Values from experiment

When Cu4O3 (I41/amd, Z = 4, diffraction) is measured, the cell volume is 338.4 Å³.

Researchers measured AcOBr (P4/nmm, 6 atoms per cell) and found that its cell volume is 135.7 Å³.